{"compound": "Pt7Ni2La2Ca", "space_group": "R-3m", "method": "DFT (r2SCAN)", "energy above the hull (EAH) [meV per atom]": 47, "E_coh per atom [eV atom⁻¹]": 5.78, "density of states at the Fermi level [per eV per atom]": 0.49, "bare linear specific-heat coefficient γ_b [mJ/(mol K²)]": 13.9, "calculated density [g/cm^3]": 13.63, "formation enthalpy with spin-orbit coupling [eV atom⁻¹]": -0.843}
{"compound": "Ir2YLa3", "space_group": "C2/m", "method": "DFT (r2SCAN)", "energy above the hull (EAH) [meV per atom]": 21, "E_coh per atom [eV atom⁻¹]": 5.71, "density of states at the Fermi level [per eV per atom]": 0.79, "bare linear specific-heat coefficient γ_b [mJ/(mol K²)]": 11.10, "calculated density [g/cm^3]": 7.86, "formation enthalpy with spin-orbit coupling [eV atom⁻¹]": -0.667}
{"compound": "strontium monosilicide (SrSi)", "space_group": "Pnma", "method": "DFT (r2SCAN)", "energy above the hull (EAH) [meV per atom]": 9, "E_coh per atom [eV atom⁻¹]": 3.77, "density of states at the Fermi level [per eV per atom]": 0.21, "bare linear specific-heat coefficient γ_b [mJ/(mol K²)]": 0.98, "calculated density [g/cm^3]": 3.48, "expt.": "SrSi (CrB type (CaSi isotype), Cmcm): density 3.47 g/cm³ (single crystal, X-ray density)"}
{"compound": "CaAu2In2", "space_group": "P21/m", "method": "DFT (r2SCAN)", "energy above the hull (EAH) [meV per atom]": 38, "E_coh per atom [eV atom⁻¹]": 3.31, "density of states at the Fermi level [per eV per atom]": 0.29, "bare linear specific-heat coefficient γ_b [mJ/(mol K²)]": 3.45, "calculated density [g/cm^3]": 9.38, "formation enthalpy with spin-orbit coupling [eV atom⁻¹]": -0.574}
{"compound": "Sc2CrB6", "space_group": "Pbam", "method": "DFT (r2SCAN)", "energy above the hull (EAH) [meV per atom]": 1, "E_coh per atom [eV atom⁻¹]": 6.20, "density of states at the Fermi level [per eV per atom]": 0.19, "bare linear specific-heat coefficient γ_b [mJ/(mol K²)]": 4.05, "calculated density [g/cm^3]": 4.09}
{"compound": "Chevrel-phase Mo6US8", "method": "DFT (r2SCAN)", "energy above the hull (EAH) [meV per atom]": 0.0, "E_coh per atom [eV atom⁻¹]": 5.21, "density of states at the Fermi level [per eV per atom]": 0.42, "bare linear specific-heat coefficient γ_b [mJ/(mol K²)]": 14.7, "calculated density [g/cm^3]": 6.47, "formation enthalpy with spin-orbit coupling [eV atom⁻¹]": -1.006}
{"compound": "Ti5Si2Bi2", "space_group": "Cmce", "method": "DFT (r2SCAN)", "energy above the hull (EAH) [meV per atom]": 38, "E_coh per atom [eV atom⁻¹]": 4.70, "density of states at the Fermi level [per eV per atom]": 0.75, "bare linear specific-heat coefficient γ_b [mJ/(mol K²)]": 15.93, "calculated density [g/cm^3]": 7.21, "formation enthalpy with spin-orbit coupling [eV atom⁻¹]": -0.534}
{"compound": "Cs2KCu2Cl6", "space_group": "C2/m", "method": "r2SCAN+rVV10", "energy above the hull (EAH) [meV per atom]": 49, "E_coh per atom [eV atom⁻¹]": 3.29, "density of states at the Fermi level [per eV per atom]": 0.62, "bare linear specific-heat coefficient γ_b [mJ/(mol K²)]": 16.2, "calculated density [g/cm^3]": 3.13}
{"compound": "NbPS", "space_group": "Immm", "method": "DFT (r2SCAN)", "energy above the hull (EAH) [meV per atom]": 42, "E_coh per atom [eV atom⁻¹]": 5.22, "density of states at the Fermi level [per eV per atom]": 0.46, "bare linear specific-heat coefficient γ_b [mJ/(mol K²)]": 3.27, "calculated density [g/cm^3]": 5.28, "expt.": "density 5.29 g/cm³ (powder)"}
{"compound": "Al2Mg3Sc2", "space_group": "Cmmm", "method": "DFT (r2SCAN)", "energy above the hull (EAH) [meV per atom]": 27, "E_coh per atom [eV atom⁻¹]": 3.16, "density of states at the Fermi level [per eV per atom]": 0.47, "bare linear specific-heat coefficient γ_b [mJ/(mol K²)]": 7.70, "calculated density [g/cm^3]": 2.44}
{"compound": "PtRh2Mg3", "space_group": "P4/mmm", "method": "DFT (r2SCAN)", "energy above the hull (EAH) [meV per atom]": 20, "E_coh per atom [eV atom⁻¹]": 4.24, "density of states at the Fermi level [per eV per atom]": 0.38, "bare linear specific-heat coefficient γ_b [mJ/(mol K²)]": 5.34, "calculated density [g/cm^3]": 8.79, "formation enthalpy with spin-orbit coupling [eV atom⁻¹]": -0.612}
{"compound": "monoclinic iron germanide (FeGe)", "method": "DFT (r2SCAN)", "energy above the hull (EAH) [meV per atom]": 79, "E_coh per atom [eV atom⁻¹]": 4.24, "density of states at the Fermi level [per eV per atom]": 0.45, "bare linear specific-heat coefficient γ_b [mJ/(mol K²)]": 2.12, "calculated density [g/cm^3]": 7.52, "expt.": "FeGe (P213): Sommerfeld coefficient 10.6 mJ/(mol K²) (at low temperatures, from the heat capacity, on single crystals)"}
{"compound": "Zr5BSb3", "space_group": "P6_3/mcm", "method": "DFT (r2SCAN)", "energy above the hull (EAH) [meV per atom]": 0.0, "E_coh per atom [eV atom⁻¹]": 5.59, "density of states at the Fermi level [per eV per atom]": 0.31, "bare linear specific-heat coefficient γ_b [mJ/(mol K²)]": 6.66, "calculated density [g/cm^3]": 7.64, "formation enthalpy with spin-orbit coupling [eV atom⁻¹]": -0.891}
{"compound": "Ga5Au2Ba", "space_group": "Immm", "method": "DFT (r2SCAN)", "energy above the hull (EAH) [meV per atom]": 52, "E_coh per atom [eV atom⁻¹]": 3.29, "density of states at the Fermi level [per eV per atom]": 0.30, "bare linear specific-heat coefficient γ_b [mJ/(mol K²)]": 5.68, "calculated density [g/cm^3]": 8.77, "formation enthalpy with spin-orbit coupling [eV atom⁻¹]": -0.417}
{"compound": "Rh2MnTi", "space_group": "Fm-3m", "method": "DFT (r2SCAN)", "energy above the hull (EAH) [meV per atom]": 0.0, "E_coh per atom [eV atom⁻¹]": 5.46, "density of states at the Fermi level [per eV per atom]": 0.29, "bare linear specific-heat coefficient γ_b [mJ/(mol K²)]": 2.72, "calculated density [g/cm^3]": 8.94}
{"compound": "AgTlSbTe3", "space_group": "P2_1/m", "method": "r2SCAN+rVV10", "energy above the hull (EAH) [meV per atom]": 44, "E_coh per atom [eV atom⁻¹]": 2.78, "density of states at the Fermi level [per eV per atom]": 0.41, "bare linear specific-heat coefficient γ_b [mJ/(mol K²)]": 5.82, "calculated density [g/cm^3]": 7.25, "formation enthalpy with spin-orbit coupling [eV atom⁻¹]": -0.122}